Calculated properties

Crystal  Symmetry  Case  Method  Remark  Result  observed
barium dititanate  No. 63  gap: HSE06, wavelength: 589, thickness: 500  r2SCAN with independent particles and HSE06's gap  -  difference in optical absorption threshold between polarizations 0.43 eV; optical absorption coefficient α at 589 nm 0.00 per μm; photovoltaic efficiency limit for an absorber thickness of 500 nm 0.2 %; ε∞ (IPA) 4.95; Abbe number (νd) 19.5  -
In2Nb3S6  R32  -  r2SCAN+rVV10  -  reflection dip wavelength λ_dip 600 nm; reflectivity at the dip wavelength 33 %  -
Li6NBr3  No. 73  N-on-Br antisite defect, site 8e at 0 0.25 0.14, in the growth that favours it most  r2SCAN with HSE06 band edges  further charges may be stable  E_f(q = 0, EF = E_VBM) 3.54 eV; E_f(q = -1, EF = E_VBM) 4.58 eV; E_f(q = -2, EF = E_VBM) 7.01 eV  -
Co3Se4  C2/m  -  r2SCAN  -  stiffness coefficient c11 136 GPa; stiffness coefficient c12 67.8 GPa; stiffness coefficient c13 37.6 GPa; stiffness coefficient c22 196 GPa; stiffness coefficient c23 49.8 GPa; stiffness coefficient c33 157 GPa  -
Y6MoO12  No. 148  Mg at the Y position  r2SCAN with HSE06 band edges  further charges may be stable  trap level Et − Ev (+1/-1) 1.17 eV; trap depth Ec − Et (+1/-1) 2.48 eV  -
MgRh5Zn4  P4/mmm  -  PBEsol  -  density of states within about 0.2 eV of the Fermi energy 0.774 states/eV per atom; Voigt–Reuss–Hill shear modulus 78.31 GPa; Young's modulus (Voigt–Reuss–Hill average) 205.1 GPa; stiffness matrix element C11 244.7 GPa; stiffness matrix element C12 150.3 GPa; stiffness matrix element C13 146.6 GPa  -
yttrium bromide  No. 12  -  BEEF-vdW  -  calculated energy gap 3.72 eV  -
TiPd4  No. 87  -  r2SCAN  -  average Bader charge of Ti 1.58 e; average Bader charge of Pd -0.40 e  -
Y2AuCu  Amm2  -  PET-MAD-S 1.6 (machine-learned potential)  -  bulk modulus B0 74 GPa  -
Ni(VO)2(PO4)2  P21/c  at 600 K  r2SCAN+U  -  a-axis phonon thermal conductivity κph 3.1 W m-1 K-1; b-axis lattice thermal conductivity 3.1 W m-1 K-1; lattice thermal conductivity along [001] 2.4 W m-1 K-1  -
H2SeO4  No. 19  -  r2SCAN + spin-orbit coupling  -  spin splitting of the valence band 2 meV; conduction-band spin splitting 0.00 meV  -
hcp thulium (0001) surface  -  -  r2SCAN+D4  -  WF 3.41 eV  Tm (P63/mmc): work function 3.1 eV (polycrystal, experimental value quoted from Rare Earth Metals and Alloys)